ZrCl3 (P63/mcm): theory against experiment

### Lattice constant a
| source | value | notes |
|---|---|---|
| measured | 6.384 Å | powder, Guinier X-ray diffraction |
| measured | 6.38 Å | β-TiCl3 type, X-ray diffraction |
| measured | 6.36 Å | β-TiCl3 type, X-ray diffraction |
| measured | 6.383 Å | - |
| GGA-PBEsol | 6.722 Å | calculated |
| HSEsol | 6.73 Å | calculated |
| rev-vdW-DF2 | 6.357 Å | calculated |
| LDA | 6.171 Å | calculated |
| optB86b-vdW | 6.345 Å | calculated |
| PBE0 | 7.164 Å | calculated |
| vdW-DF2 | 6.504 Å | calculated |
| PBE+D3(BJ) | 6.331 Å | calculated |
| r2SCAN+D3(BJ) | 6.344 Å | calculated |
| GGA-PBE | 7.26 Å | calculated |
| r2SCAN-L | 6.506 Å | calculated |
| r2SCAN0 | 6.596 Å | calculated |
| HSE | 7.171 Å | calculated |
| HSE06+D3 | 6.264 Å | calculated |

### Lattice constant c
| source | value | notes |
|---|---|---|
| measured | 6.134 Å | β |
| measured | 6.139 Å | - |
| vdW-DF2 | 6.192 Å | calculated |
| rVV10 | 6.096 Å | calculated |
| LDA | 5.946 Å | calculated |
| GGA-PBE | 6.074 Å | calculated |
| HSE | 6.092 Å | calculated |
| vdW-DF-cx | 6.007 Å | calculated |
| optB86b-vdW | 6.021 Å | calculated |
| PBE0 | 6.095 Å | calculated |
| r2SCAN-L | 6.023 Å | calculated |
| rev-vdW-DF2 | 6.031 Å | calculated |
| optB88-vdW | 6.048 Å | calculated |
| vdW-DF3-opt2 | 6.019 Å | calculated |
| GGA-PBEsol | 6.003 Å | calculated |
| BEEF-vdW | 6.092 Å | calculated |